{"formula": "CaLi4P2", "sg": "R-3m, rhombohedral", "xc": "r2SCAN", "nearest-neighbour bond length d(Li–P) [angstrom]": 2.44, "nearest-neighbour bond length d(Ca–P) [angstrom]": 3.08}
{"formula": "Ga2Y4O9", "sg": "P21/c, monoclinic", "case": "substitutional chlorine impurity at the oxygen site, Wyckoff 4e, fractional coordinates (0.19, 0.01, 0.61), defect formation energy minimized over allowed chemical potentials", "xc": "r²SCAN with HSE06 band edges", "formation energy (EF = Eg/2) [eV]": -0.04}
{"formula": "RhIrFeGe", "sg": "F-43m, cubic", "xc": "RPA@PBEsol", "remark": "doubtful: it includes the strain energy of another functional's geometry", "enthalpy of formation [eV atom⁻¹]": -0.24}
{"formula": "ordered GeTe0.5Se0.5", "sg": "R3m, rhombohedral", "case": "selenium-on-germanium antisite defect, 3a site at x = 0, y = 0, z = 0.17, growth conditions giving the lowest defect formation energy", "xc": "r²SCAN+rVV10 with HSE06 band edges", "remark": "further charges may be stable", "E_f(q = 0, EF = E_VBM) [eV]": 0.70, "E_f(q = -2, EF = E_VBM) [eV]": 0.85, "E_f(q = -4, EF = E_VBM) [eV]": 1.41}
{"formula": "InAlK2Sb2", "sg": "Cm, monoclinic", "case": "1/1 superlattice", "xc": "TPSS", "remark": "doubtful: it includes the strain energy of another functional's geometry", "enthalpy of formation [eV atom⁻¹]": -0.32}
{"formula": "Sr6YRhB6O18", "sg": "R-3, rhombohedral", "case": "substitutional nitrogen impurity at the oxygen site, Wyckoff site 18f, x = 0.04, y = 0.16, z = 0.39, optimal growth conditions for forming this defect", "xc": "r²SCAN with HSE06 band edges", "formation energy (EF = Eg/2) [eV]": 3.30}
{"formula": "BaCu2SnS4", "sg": "P3121", "case": "Cu vacancy, in the growth that favours it most", "xc": "r²SCAN with HSE06 band edges", "E_f(q = 0, EF = E_VBM) [eV]": 0.99, "E_f(q = -1, EF = E_VBM) [eV]": 1.06}
{"formula": "Mg2ZnO3", "sg": "Cc", "xc": "r2SCAN", "remark": "signs depend on the cell's orientation", "ionic part of the EO coefficient r33 [pm/V]": -0.95, "ionic part of the EO coefficient r11 [pm/V]": 0.82, "ionic part of the EO coefficient r62 [pm/V]": -0.77, "ionic part of the EO coefficient r21 [pm/V]": -0.76, "ionic part of the EO coefficient r13 [pm/V]": 0.60, "ionic part of the EO coefficient r51 [pm/V]": 0.54}
{"formula": "scheelite WSrO4", "xc": "PBE+D3", "remark": "without LO-TO splitting", "highest Γ-point phonon frequency [cm^-1]": 906, "experiment": "highest zone-centre phonon 921 cm⁻¹ (room-temperature Raman scattering)"}
{"formula": "CrCuTe2", "sg": "R-3m, rhombohedral", "case": "under 4 GPa", "xc": "PBEsol", "a-axis length [angstrom]": 3.712, "unit-cell parameter c [angstrom]": 23.39, "D_calc [g/cc]": 6.617, "mean nearest-neighbor separation [angstrom]": 2.451, "shortest Cu–neighbor distance in the first coordination shell [angstrom]": 2.396, "largest Cu–ligand distance in the first coordination shell [angstrom]": 2.396}
{"formula": "Pd3Au2Al2", "sg": "C2/m", "xc": "r2SCAN", "nearest-neighbour bond length d(Pd–Al) [angstrom]": 2.57, "nearest-neighbour bond length d(Au–Al) [angstrom]": 2.61}
{"formula": "BiAgCa", "sg": "P63mc, hexagonal", "case": "T = 300 K", "xc": "r²SCAN+rVV10", "phonon thermal conductivity along the a axis [W m⁻¹ K⁻¹]": 1.8, "lattice thermal conductivity along [010] [W m⁻¹ K⁻¹]": 1.8, "κL,c [W m⁻¹ K⁻¹]": 1.9}